HSE06 predicts that MgScO(BO3) in Pnma, orthorhombic has a calculated E_gap of 6.42 eV.

HSE06 gives the (01-1) surface of Mn3Fe4V6O24 in P-1 (ending in O over half a plane of Mn2O2 and VO2, from the bulk band edges) a VBM depth below vacuum of 7.18 eV.

phonons alone in PBEsol, with the spins held in order, at 300 K gives MnAu2 in I4/mmm a phonon-limited electron mean free path at room temperature of 35.3 nm and a phonon-limited electrical resistivity at room temperature of 3.92 uOhm cm.

r2SCAN gives Fe3Ni20B6 in Fm-3m, cubic a volume dependence of the magnetic moment, ∂ln m/∂ln V of 0.70 and a bulk modulus of 242 GPa.

r2SCAN+rVV10 with HSE06 band edges predicts that a film of tetragonal ZnSnP2 (110) on cubic CdS (110) (remark: not checked against measurements) has a VBO (film relative to the substrate) of 0.98 eV and a CBO (film relative to the substrate) of 0.59 eV.

r2SCAN predicts that Mg2PN3 in Cmce, orthorhombic (remark: doubtful) has a m_h* (harmonic average over directions) of 0.920 m0.

r2SCAN+U predicts that BaNi(SO4)2 in C2/m, monoclinic (evaluated at temperature T = 300 K) has a cubic anharmonic force as a percentage of the harmonic force at classical thermal displacements of 13.

r2SCAN gives Cd4Mg2Se3STe2 in C2 a volume per atom of 29.5 A^3/atom.

DD-RSH-CAM gives Al on the Mg site in CsMgH3 in R-3m, rhombohedral (on the 3b lattice site at 0, 0, 0.5) (remark: further charges may be stable) a (+/0) defect level above the top of the valence band of 4.58 eV, a (+/0) defect level below the bottom of the conduction band of 0.43 eV, a (0/-) defect level above the top of the valence band of 4.99 eV and a (0/-) defect level below the bottom of the conduction band of 0.02 eV.

MACE-MPA-0+D3(BJ) (machine-learned potential) predicts that CaScPO in Pmma has a volume per atom of 18.7 A^3/atom.

r2SCAN+rVV10 and r2SCAN gives LiSn(NH2)3 in P21/c, monoclinic an electron Fröhlich coupling constant of 1.51, a binding energy of the electron polaron of 94 meV, a m*_pol (electron) of 1.3 m0 and an average energy of the polar longitudinal-optic modes of 61 meV.

r2SCAN+rVV10 with HSE06 band edges predicts that the As self-interstitial in InAsS3 in Pnma, orthorhombic (Δμ at the growth limit of lowest defect ΔH_f) has an E_form (E_F at midgap) of 0.20 eV.

r2SCAN predicts that B2 burnt lime has a static dielectric constant κ of 51.7. As measured, CaO (Fm-3m) has a static permittivity of 11.1 (infrared dielectric response).

r2SCAN+rVV10 predicts that Ba2PtAuN in P4/mmm, tetragonal has a Ba 5p PDOS per atom integrated over occupied states of 5.9, a band center ε_5p − E_F of occupied Ba states of -14.01 eV, a Pt 5d PDOS per atom integrated over occupied states of 8.6, a band center ε_5d − E_F of occupied Pt states of -4.07 eV, an Au 5d PDOS per atom integrated over occupied states of 9.9 and a band center ε_5d − E_F of occupied Au states of -4.70 eV.

r2SCAN gives SrNiF6 in R-3m (at 12 GPa) a calculated E_gap of 2.07 eV.

r2SCAN+rVV10 shifted to the HSE06 gap gives potassium tetraiodopalladate(II) (K2PdI4) in I4/mmm, tetragonal a calculated onset energy in excess of the band gap E_g of 1.05 eV, a direct optical absorption onset E_onset at 10 μm⁻¹ of 2.95 eV, an absorption coefficient at 589 nm from direct transitions of 0.00 per μm and an ideal solar cell efficiency η (thickness L = 0.5 μm, direct absorption) of 5.1 %.